First-principles data

According to r²SCAN, Ta₄Pd [Fmmm] (remark: metallic, and in good metals electrons carry most of the heat) has a B/G ratio of 3.76, a compressional wave velocity of 4.18 km/s, a transverse wave speed cT of 1.85 km/s, an average acoustic velocity of 2.09 km/s, a Debye temp. of 241 K and a κph,min of 0.66 W/(m K).
Measurements on YAlO3 (Pnma) find a longitudinal speed of sound of 8.13 km/s (at room temperature, from the elastic moduli and density). Measurements on YAlO3 (perovskite structure, Pnma) find a transverse speed of sound of 4.57 km/s (polycrystal). At the r²SCAN level, YAlO3 [Imma] shows a B/G ratio of 1.94, a compressional wave velocity of 8.06 km/s, a transverse wave speed cT of 4.46 km/s, an average acoustic velocity of 4.97 km/s, a Debye temp. of 684 K and a κph,min of 2.0 W/(m K).
According to r²SCAN, NaCa₂Si₃O₈(OH) [P-1] has a B/G ratio of 1.85, a compressional wave velocity of 7.43 km/s, a transverse wave speed cT of 4.16 km/s, an average acoustic velocity of 4.63 km/s, a Debye temp. of 603 K and a κph,min of 1.7 W/(m K).
At the r²SCAN level, Sc₃Pd₂Pt [P4/mmm] (remark: metallic, and in good metals electrons carry most of the heat) shows a B/G ratio of 3.08, a compressional wave velocity of 4.71 km/s, a transverse wave speed cT of 2.24 km/s, an average acoustic velocity of 2.52 km/s, a Debye temp. of 287 K and a κph,min of 0.75 W/(m K).
At the r2SCAN+U level, Mn(NO3)2 [Pa-3] shows a B/G ratio of 3.28, a compressional wave velocity of 4.23 km/s, a transverse wave speed cT of 1.97 km/s, an average acoustic velocity of 2.22 km/s, a Debye temp. of 285 K and a κph,min of 0.84 W/(m K).
According to r²SCAN, VFeP [Pnma] (remark: metallic, and in good metals electrons carry most of the heat) has a B/G ratio of 1.64, a compressional wave velocity of 7.79 km/s, a transverse wave speed cT of 4.52 km/s, an average acoustic velocity of 5.02 km/s, a Debye temp. of 666 K and a κph,min of 1.9 W/(m K).
At the r²SCAN level, PdPtCuGa [Pmmm] (remark: metallic, and in good metals electrons carry most of the heat) shows a B/G ratio of 2.62, a compressional wave velocity of 4.72 km/s, a transverse wave speed cT of 2.37 km/s, an average acoustic velocity of 2.66 km/s, a Debye temp. of 330 K and a κph,min of 0.91 W/(m K).
At the r²SCAN level, TlCeP₂S₆ [P2₁/c] shows a B/G ratio of 2.29, a compressional wave velocity of 3.24 km/s, a transverse wave speed cT of 1.70 km/s, an average acoustic velocity of 1.90 km/s, a Debye temp. of 195 K and a κph,min of 0.44 W/(m K).
According to r²SCAN, CsSc(HPO₄)₂ [P2₁/c] has a B/G ratio of 1.63, a compressional wave velocity of 5.00 km/s, a transverse wave speed cT of 2.91 km/s, an average acoustic velocity of 3.22 km/s, a Debye temp. of 409 K and a κph,min of 1.1 W/(m K).
According to r2SCAN+rVV10, InGeSe [R-3m] has a B/G ratio of 1.70, a compressional wave velocity of 3.39 km/s, a transverse wave speed cT of 1.95 km/s, an average acoustic velocity of 2.16 km/s, a Debye temp. of 214 K and a κph,min of 0.45 W/(m K).
According to r²SCAN, ScNbRh₆ [Fm-3m] (remark: metallic, and in good metals electrons carry most of the heat) has a B/G ratio of 1.83, a compressional wave velocity of 6.21 km/s, a transverse wave speed cT of 3.49 km/s, an average acoustic velocity of 3.88 km/s, a Debye temp. of 473 K and a κph,min of 1.2 W/(m K).
According to r²SCAN, Y₈GeSe₃S₄ [R-3m] (remark: metallic, and in good metals electrons carry most of the heat) has a B/G ratio of 1.67, a compressional wave velocity of 5.46 km/s, a transverse wave speed cT of 3.15 km/s, an average acoustic velocity of 3.50 km/s, a Debye temp. of 368 K and a κph,min of 0.82 W/(m K).